DFT results

Na2Ca2N (R-3m); DFT-r2SCAN; heat of formation: -0.5 eV/atom
potassium octahydridotriborate (KB3H8) (Cmcm); DFT-r2SCAN; b lattice parameter: 7.943 Å; cell parameter along the c axis: 8.029 Å; vs experiment: a = 7.426, b = 8.081, c = 8.196 Å (298 K, diffraction, on the paper's own axes)
KReCl6 (F-43m); r2SCAN+rVV10; NN Re–Cl separation: 2.32 Å; NN K–Cl separation: 3.39 Å
KCo2Se2 (I4/mmm); PBEsol+DMFT; maximum long-time d-shell magnetic moment in the paramagnetic phase: 0.650 μ_B; max. instantaneous d moment: 1.580 μ_B; mass enhancement m*/m: 1.883
ordered Ba0.5Sr0.5TiO3 (P4/mmm), conduction-band electrons; r2SCAN + SOC; thermopower S with 1e+18 carriers/cm³ at 300 K: -611 uV/K; thermopower S with 1e+19 carriers/cm³ at 300 K: -414 uV/K; thermopower S with 1e+20 carriers/cm³ at 300 K: -226 uV/K; thermopower S with 1e+21 carriers/cm³ at 300 K: -83 uV/K
HfVAl6 (P4/mmm); DFT-r2SCAN; principal component of the electric field gradient at the hafnium site: -7.76 ×10²¹ V/m²; EFG asymmetry (Hf): 0.00; magnitude of the Hf quadrupole coupling constant: 633 MHz; highest-frequency Hf NQR line: 136 MHz; principal component of the electric field gradient at the vanadium site: -4.81 ×10²¹ V/m²; EFG asymmetry (V): 0.00
K2NdTbSe4 (P2/m); r2SCAN+rVV10; hole effective mass along the a axis: 0.53 m_e; m_h* along b: 0.54 m_e; hole effective mass perpendicular to the ab plane: 2.8 m_e
CuFe5O8 (F-43m); DFT-HSE06; high-frequency dielectric constant: 7.02; real part of the refractive index: 2.65; linear birefringence: 0.000; normal-incidence reflectance below the band gap: 0.204; electronic polarisability: 23.9 Å³ per formula unit
magnesium aluminium oxide (MgAl2O4) (Cmcm); DFT-HSE06; calculated band gap: 7.0 eV
4H-SiC (P63mc), As on Si's site; DFT-HSE06; net spin magnetic moment m_s at defect charge +1: 0 μ_B
NbMoS3 (P21/m); DFT-r2SCAN; bare plasma frequency ω_pl: 2.73 eV; √⟨v_F²⟩: 4.22 ×10⁵ m/s; ρλ: 30.1 ×10⁻¹⁶ Ω m²; min. plasma freq.: 0.80 eV; max. plasma freq.: 4.37 eV; resistivity scaling figure of merit ρλ for the best axis: 12.0 ×10⁻¹⁶ Ω m²
Rb4CuSi2O7 (P-1), (10-1) surface, ending in Rb over Rb and 2 O, from the bulk band edges; DFT-HSE06; surface ionization potential: 4.3 eV
copper(II) diselenite (CuSe2O5) (C2/c); r2SCAN+rVV10; average self-force constant of Cu: 212 N/m; average self-force constant of Se: 506 N/m; average self-force constant of O: 233 N/m
Ca2Pt4Zn3Al (P-4m2); DFT-r2SCAN; elastic tensor component C11: 140 GPa; elastic tensor component C12: 75.0 GPa; elastic tensor component C13: 105 GPa; elastic tensor component C33: 166 GPa; elastic tensor component C44: 27.6 GPa; elastic tensor component C66: 34.4 GPa
Hf2N2S (Immm), native Hf interstitial; r2SCAN with HSE06 band edges (remark: further charges may be stable); emission FWHM at 300 K for electron capture in charge state +3: 0.34 eV
C16 Zr2Ni (I4/mcm); DFT-r2SCAN; cell volume per atom: 18 Å³ per atom; vs experiment: volume = 18.47 Å³/atom (diffraction)
Pt(111) on top of BaPd(010); r2SCAN+rVV10; work of interfacial separation: 2.26 J m-2; minimum atom–atom distance between film and substrate: 2.78 Å; contact potential difference (CPD): 3.67 eV
Cd2Mg2SSe3 (P3m1); PET-OMAD-S (machine-learned potential); cell volume per atom: 26 Å³ per atom
Li2AgScBr6 (R3); DFT-HSE06; calculated minimum direct band gap: 3.93 eV; calculated band gap with SOC: 3.77 eV
roaldite (tetrairon mononitride); DFT-r2SCAN; density: 7.24 g/cm3; E_hull (compound itself excluded from the hull): 21 meV atom⁻¹; cohesive energy E_c: 4.75 eV/atom; total density of states (TDOS) at E_F: 0.48 per eV per atom; vs experiment: density = 7212 kg/m³ (E2_1 cubic)
CeGdSe4S2 (Amm2); r2SCAN+rVV10; principal component of the electric field gradient at the gadolinium site: 1.59 ×10²¹ V/m²; EFG asymmetry (Gd): 0.11; magnitude of the Gd quadrupole coupling constant: 48.9 MHz; highest-frequency Gd NQR line: 24.5 MHz
ordered TaNiGe0.5Si0.5 (Pmc21); DFT-HSE06; cell volume per atom: 14 Å³ per atom
magnesium zirconium trioxide (MgZrO3) (R3c); DFT-r2SCAN; phonon cutoff frequency: 757 cm⁻¹; maximum longitudinal phonon frequency at the Gamma point: 757 cm⁻¹; average phonon frequency: 370 cm⁻¹; Debye temperature from the mean phonon frequency: 710 K; largest gap in the phonon spectrum: 128 cm⁻¹; vibrational energy at 0 K: 68.8 meV atom⁻¹
trigonal GeO2(10-10) on top of Si(110); r2SCAN+rVV10; minimum atom–atom distance between film and substrate: 1.65 Å